Simulation summary

C4H6N2O6 in P-1 was studied in r2SCAN+rVV10, where its effective hole mass 7° away from the [01−1] direction equals 1.2 m_e, its hole effective mass mh* at 21° from the (100) normal equals 2.3 m_e and its effective hole mass 19° away from the [011] direction equals 15 m_e. Within r2SCAN+rVV10, Rb2SrPb2S4 in C2/m, no. 12 is found to have an effective hole mass along a direction tilted 27° from the normal to the a–b plane of 0.82 m_e, a mh* along b of 0.92 m_e and an effective hole mass 8° away from the [10−1] direction of 6.7 m_e. Li7N2Br in Cmmm, no. 65 was studied in DFT (r2SCAN), where its hole effective mass along the a axis equals 1.3 m_e, its mh* along b equals 1.6 m_e and its hole effective mass along [001] equals 4.3 m_e. Tl2SnTeO6 in P-31c, no. 163 was studied in r2SCAN+rVV10, where its valence-band hole effective mass within the ab plane equals 0.85 m_e and its hole effective mass along [001] equals 0.63 m_e. Y2Sc4C3S3 in C2/c, no. 15 was studied in DFT (r2SCAN), where its effective hole mass along the ab-plane normal equals 0.41 m_e, its hole effective mass along the a axis equals 0.46 m_e and its mh* along b equals 0.46 m_e. NaMoSbO5 in P21/c was studied in DFT (r2SCAN), where its hole effective mass along [001] equals 4.2 m_e, its mh* along b equals 6.6 m_e and its hole effective mass perpendicular to the bc plane equals 17 m_e. Within DFT (r2SCAN), YAgSiS4 in P21/m is found to have a mh* along b of 0.74 m_e, a hole effective mass at 4° from the c axis of 1.1 m_e and a hole effective mass mh* at 4° from the (100) normal of 4.7 m_e. KPaWO6 in Imma, no. 74 was studied in DFT (r2SCAN), where its mh* along b equals 1.9 m_e, its hole effective mass along [001] equals 3.6 m_e and its hole effective mass along the a axis equals 3.7 m_e. Within DFT (r2SCAN), silver(II) sulfate (AgSO4) in I-4, no. 82 is found to have a valence-band hole effective mass within the ab plane of 12 m_e and a hole effective mass along [001] of 4.3 m_e. Within r2SCAN+rVV10, Na2LiNpCl8 in P2/m, no. 10 is found to have a valence-band hole effective mass at an angle of 20° to a of 4.4 m_e, an effective hole mass along a direction tilted 20° from the normal to the a–b plane of 21 m_e and a mh* along b of 43 m_e. bismuth(III) telluride (Bi2Te3) in Pnma, no. 62 was studied in r2SCAN+rVV10, where its hole effective mass along [001] equals 0.46 m_e, its hole effective mass along the a axis equals 0.96 m_e and its mh* along b equals 1.5 m_e. In the lab, Bi2Te3 (R-3m) shows a hole mass of 0.21 m_e (300 K). In the lab, Bi2Te3 (rhombohedral, quintuple-layer structure, R-3m) shows a hole mass of 0.08 m_e (in the basal plane, cyclotron resonance). Within DFT (r2SCAN), AgHfTeO6 in C2/c, no. 15 is found to have an effective hole mass 11° away from the [101] direction of 1.8 m_e, a mh* along b of 3.7 m_e and an effective hole mass 21° away from the [10−1] direction of 4.4 m_e. Within r2SCAN+rVV10, HgCdSnSe4 in I-4, no. 82 is found to have a valence-band hole effective mass within the ab plane of 0.61 m_e and a hole effective mass along [001] of 0.71 m_e. Within r2SCAN+rVV10, ZnBeTe2 in Cm, no. 8 is found to have a mh* along b of 0.30 m_e, an effective hole mass 11° away from the [10−1] direction of 0.90 m_e and an effective hole mass along a direction tilted 30° from the normal to the a–b plane of 1.0 m_e. Within DFT (r2SCAN), Rb2HPO3 in Pnma, no. 62 is found to have a mh* along b of 3.5 m_e, a hole effective mass along [001] of 4.5 m_e and a hole effective mass along the a axis of 44 m_e. Within r2SCAN+U, Li3MoCl6 in P-31c, no. 163 is found to have a valence-band hole effective mass within the ab plane of 4.2 m_e and a hole effective mass along [001] of 3.1 m_e. Within DFT (r2SCAN), Cs3Cr2O8H in C2/c, no. 15 is found to have a hole effective mass along the a axis of 7.5 m_e and a mh* along b of 34 m_e. Within r2SCAN+rVV10, IrTe6I3 in R-3c, no. 167 is found to have a valence-band hole effective mass within the ab plane of 0.86 m_e and a hole effective mass along [001] of 0.23 m_e. Within DFT (r2SCAN), Sr2PtIrO6 in C2/m, no. 12 is found to have a hole effective mass at 4° from the c axis of 0.59 m_e, a mh* along b of 4.2 m_e and a hole effective mass mh* at 4° from the (100) normal of 6.8 m_e. Hf2Ni2AlSb in I-42d, no. 122 was studied in DFT (r2SCAN), where its valence-band hole effective mass within the ab plane equals 1.2 m_e and its hole effective mass along [001] equals 1.6 m_e. Li6CoOF6 in C2/m, no. 12 was studied in r2SCAN+U, where its mh* along b equals 1.6 m_e and its hole effective mass along [001] equals 1.9 m_e. Sr2SiSe2S2 in P21/m was studied in r2SCAN+rVV10, where its mh* along b equals 0.41 m_e, its effective hole mass along a direction tilted 7° from the normal to the a–b plane equals 1.3 m_e and its valence-band hole effective mass at an angle of 7° to a equals 2.1 m_e. NaInF3 in C2/m was studied in DFT (r2SCAN), where its mh* along b equals 1.3 m_e. Within r2SCAN+U, Ca2TiWO6 in P-1, no. 2 is found to have an effective hole mass along a direction tilted 3° from the normal to the a–b plane of 1.9 m_e, an effective hole mass 3° away from the [110] direction of 4.0 m_e and an effective hole mass 4° away from the [1−10] direction of 12 m_e.